Calculated properties

Sr2CaNSb in P4/mmm
functional: PET-OMAD-S (machine-learned potential)
VRH shear modulus G: 42.60 GPa
isotropic Young's modulus in the Voigt–Reuss–Hill (VRH) scheme: 100.6 GPa
maximum zone-centre phonon frequency ω_max of the modelled cell: 277.0 cm^-1
VRH Poisson's ratio: 0.181
polycrystalline longitudinal sound velocity: 4.880 km s⁻¹
polycrystalline transverse sound velocity: 3.046 km s⁻¹

Ba3 Lu2 O6 in #167
functional: r²SCAN
net magnetic moment μ: 0.00 μB/atom

cubic BP, P = 20 GPa
functional: PBE+D3
hole effective mass (harmonic mean over directions): 0.287 m_0

Ge3Si in P-4m2, +4.5% uniaxial strain along [001]
functional: GGA-PBEsol
θD from elastic constants: 391.4 K

Ba2 Br6 Ca1 in #189
functional: r²SCAN+rVV10
density: 4.77 g/cc
E_hull (compound itself excluded from the hull): 17 meV/atom

H2 I2 K1 in #115, start: HSE06
functional: G0W0 from HSE06
smallest direct quasiparticle gap from G0W0 on top of HSE06: 3.25 eV
Eg^dir − Eg (HSE06+G0W0): 0.29 eV

Mn6 Nb1 P4 in #187
functional: DFT-LDA
net magnetic moment μ: 0.38 μB/atom

Co1 Fe1 O6 Sr2 in #139
functional: r²SCAN+U
density: 5.62 g/cc
E_hull (compound itself excluded from the hull): 32 meV/atom
N(EF): 0.12 per eV per atom

Au1 Na4 Tl1 in #69
functional: r²SCAN
ΔHf: -0.21 eV per atom

Br1 H1 Ra1 in #187
functional: HSE
calculated smallest direct band-gap energy Eg,dir: 5.05 eV

C54-TiSi2, P = 4 GPa
functional: r²SCAN
mean density of states in a window of roughly ±0.2 eV centred on EF: 0.336 states/eV per atom
orientationally averaged unscreened plasma frequency: 5.404 eV
product of resistivity and electron mean free path, averaged over directions: 11.94 10⁻¹⁶ Ω m²
experiment: TiSi2 (Fddd) at ambient pressure: plasma energy = 4.2 eV (Drude fit to optical constants)

Mo1 Se1 Te3 W1 in #156, substitutional As on the Te site (AsTe) (site 2 of 3), 1 out of 12
functional: rev-vdW-DF2
remark: doubtful
substitutional energy: 0.64 eV